Computed values

| compound | symmetry | system | method | remark | result | measured |
|---|---|---|---|---|---|---|
| Rb4HBr2Cl | P2/m | - | r²SCAN+rVV10 | - | main component Vzz of the EFG tensor at H -0.01 ×10²¹ V/m²; asymmetry parameter of the electric field gradient at H 0.09; unsigned quadrupole coupling constant (QCC) of H 0.0007 MHz; position of the highest-frequency peak in the hydrogen NQR spectrum 0.0006 MHz; main component Vzz of the EFG tensor at Cl -0.61 ×10²¹ V/m²; asymmetry parameter of the electric field gradient at Cl 0.50 | - |
| Ni(SO4)2 | C2/m, #12 | - | r²SCAN+U+rVV10 | - | electron DOS mass mde 6.1 m_e; effective density of states at the conduction band edge at 300 K 3.7e+20 cm^-3; energy distance to the next-lowest conduction band with the same spin orientation 0.57 eV; opposite-spin CB edge relative to the overall CB minimum 1.51 eV; effective mass of a hole (m*h) 8.4 m_e; effective hole mass for density of states calculations 8.9 m_e | - |
| MgBi2 | Cmcm, #63 | - | r²SCAN+rVV10 | - | number of 6s electrons per bismuth atom in filled states 1.9; occupied Bi 6s band centre relative to EF -11.10 eV; number of 6p electrons per bismuth atom in filled states 3.6; occupied Bi 6p band centre relative to EF -2.89 eV | - |
| CSe2 | Pnma, #62 | - | mBEEF | doubtful: it includes the strain energy of another functional's geometry | heat of formation 0.68 eV/atom | - |
| PtSi/Si (111) Schottky contact, with Ga segregation | - | - | r2SCAN | - | areal energy density of the interface 0.71 J/m² | - |
| Mg2Ag2Zn15 | R-3m, #166 | - | r2SCAN | - | hyperbolic window width 0.00 eV; mean interband ε″ (800–2500 nm) 66 | - |
| Ba2AlSbO6 | Fm-3m, #225 | temp. 300 K | r2SCAN | - | frequency at which the normalised accumulated lattice thermal conductivity reaches 50% 77 cm^-1; frequency at which the normalised accumulated lattice thermal conductivity reaches 90% 278 cm^-1 | - |
| SrPdAg4 | P-6m2, #187 | - | HSE06 | - | lowest zone-centre optic mode frequency (negative when imaginary) 55.36 cm^-1 | - |
| Ba8NiAu2 | C2/m | - | r²SCAN+rVV10 | - | heat of formation -0.24 eV/atom | - |
| YBiO3 | R3c, #161 | Fe-on-Y substitution (FeY) | r²SCAN with HSE06 band edges | further charges may be stable | triple acceptor level (-2/-3) above Ev 3.69 eV; triple acceptor level (-2/-3) below Ec 0.61 eV | - |
| Co2CdIn5 | Cccm | - | r2SCAN | - | volumetric mass density 7.91 g/cm³; E_hull (compound itself excluded from the hull) 95 meV/atom; cohesive energy per atom 2.74 eV/atom | - |
| CeAl | Cmcm | (110) surface, 8.6 Å film | BEEF-vdW | - | D(E) averaged from about 0.2 eV below to about 0.2 eV above EF 2.554 states/eV per atom; degree of spin polarisation around EF 67.24 %; highest spin moment of any atom 1.122 μB | - |
| c-In2O3 | - | complex formed by the F interstitial and a Mg-on-In substitution (F(i)–Mg(In)) | HSE06 | Mg_In–F_i can rearrange into a lower defect | double acceptor level (-1/-2) above Ev 1.69 eV; double acceptor level (-1/-2) below Ec 0.91 eV | - |
| SrAl2Si2 | P6_3/mmc, #194 | - | r2SCAN | - | ρ × λ (worst axis) 128 ×10⁻¹⁶ Ω m² | - |
| ordered Sr0.5Ca0.5F2 | I4_1/amd, #141 | temp. 300 K | r2SCAN | - | lattice thermal conductivity (kL) 4.8 W/(m K); phonon thermal conductivity of the isotopically pure crystal 4.8 W/(m K); lattice thermal conductivity of a polycrystal with 100 nm grains 3.7 W/(m K); lattice thermal diffusivity (D_lat) 1.9 mm²/s; volumetric heat capacity at constant volume 2.50 MJ/(m³ K); heat-capacity-weighted anharmonic phonon linewidth as a percentage of frequency 3.0 | Sr0.5Ca0.5F2 (alloy, Fm-3m): thermal conductivity = 3.38 W/(m K) (295 K) |
| La5YAu4Cd2 | I4mm, #107 | - | r2SCAN | - | lowest zone-centre optic mode frequency (negative when imaginary) 17.94 cm^-1 | - |
| Li2BiSbTe4 | P2/m | - | r²SCAN+rVV10 | - | first-neighbor distance r(Li–Te) 2.99 Å; first-neighbor distance r(Sb–Te) 3.08 Å; first-neighbor distance r(Bi–Te) 3.12 Å | - |
| Pd4Bi3 | I4/mmm, #139 | - | r2SCAN | - | DOS at EF 0.28 per eV per atom | - |
| Rb4RhTeCl12 | P4/mmm, #123 | - | HSE06 | - | maximum magnitude of the atomic-sphere moment μ(Rh) 0.58 μB | - |
| NaAlSi3O8 | P-1 | electrons | HSE06+SOC | - | peak τ-scaled power factor σS²/τ at 300 K 2.9 ×10¹⁰ W/(m K² s); peak τ-scaled power factor σS²/τ at 600 K 8.2 ×10¹⁰ W/(m K² s); peak τ-scaled power factor σS²/τ at 900 K 15 ×10¹⁰ W/(m K² s) | - |
| ordered Sn0.5Si0.5I4(210) slab | P2_13, #198 | - | r²SCAN+rVV10 | - | surface energy 0.11 J/m² | - |
| SbS2 | C2, #5 | - | PET-OMat-S+D3(BJ) (machine-learned potential) | - | lowest zone-centre optic mode frequency (negative when imaginary) 30.51 cm^-1 | - |
| SrAl2TeO6 | C2/c, #15 | temp. 600 K | r2SCAN | - | frequency at which the normalised accumulated lattice thermal conductivity reaches 50% 59 cm^-1; frequency at which the normalised accumulated lattice thermal conductivity reaches 90% 269 cm^-1 | - |
| TiW2AlC2 | P6_3/mmc, #194 | (0001) in-plane biaxial strain of -1.5% | PBEsol | - | volume per atom 11.7 Å^3/atom | - |